DFT results

According to DFT-PBEsol, hexagonal ordered Ta₀.₅Nb₀.₅B (P6̄m2, No. 187) (remark: without LO-TO splitting) has an ω_max(Γ) of 609 cm^-1. According to DFT-PBEsol, α-Ga (remark: without LO-TO splitting) has an ω_max(Γ) of 236 cm^-1. As measured, it has a highest zone-centre phonon of 246 cm⁻¹ (Raman scattering). At the DFT-PBEsol level, orthorhombic BaS₂C₂N₂ (Pnnm, No. 58) (remark: without LO-TO splitting) shows an ω_max(Γ) of 2101 cm^-1. At the PET-OMAD-S (machine-learned potential) level, BSb (F-43m) (remark: without LO-TO splitting) shows an ω_max(Γ) of 591 cm^-1. According to DFT-r2SCAN, tetragonal TaHfC₂ (P4/nmm, No. 129) (remark: without LO-TO splitting) has an ω_max(Γ) of 619 cm^-1. According to SevenNet-l3i5 (machine-learned potential), trigonal TiHf₂C₂N (P3̄m1, No. 164) (remark: without LO-TO splitting) has an ω_max(Γ) of 631 cm^-1. According to DFT (LDA), cubic ZnLiN (F4̄3m, No. 216) (at 15 GPa) (remark: without LO-TO splitting) has an ω_max(Γ) of 569 cm^-1. According to DFT-PBEsol, Hf2WCN2 (P3m1) (remark: without LO-TO splitting) has an ω_max(Γ) of 710 cm^-1. At the DFT-r2SCAN level, Nd2TiO5 (Pnma) (remark: without LO-TO splitting) shows an ω_max(Γ) of 846 cm^-1. At the r2SCAN+rVV10 level, LiCaSb (F-43m) (remark: without LO-TO splitting) shows an ω_max(Γ) of 248 cm^-1. At the DFT-PBEsol level, tetragonal Al₄PAsSb₂ (I4̄2m, No. 121) (remark: without LO-TO splitting) shows an ω_max(Γ) of 378 cm^-1. At the DFT-PBE level, tetragonal WP (I4₁md, No. 109) (remark: without LO-TO splitting) shows an ω_max(Γ) of 440 cm^-1. At the DFT-PBEsol level, InPS4 (I-4) (remark: without LO-TO splitting) shows an ω_max(Γ) of 540 cm^-1. According to DFT-r2SCAN, orthorhombic Ba₂PN₃ (Cmcm, No. 63) (remark: without LO-TO splitting) has an ω_max(Γ) of 952 cm^-1. According to DFT-r2SCAN, rhombohedral NaAsF₆ (remark: without LO-TO splitting) has an ω_max(Γ) of 671 cm^-1. According to MACE-MPA-0+D3(BJ) (machine-learned potential), rhombohedral ZnCSe₃ (R3̄c, No. 167) (remark: without LO-TO splitting) has an ω_max(Γ) of 680 cm^-1.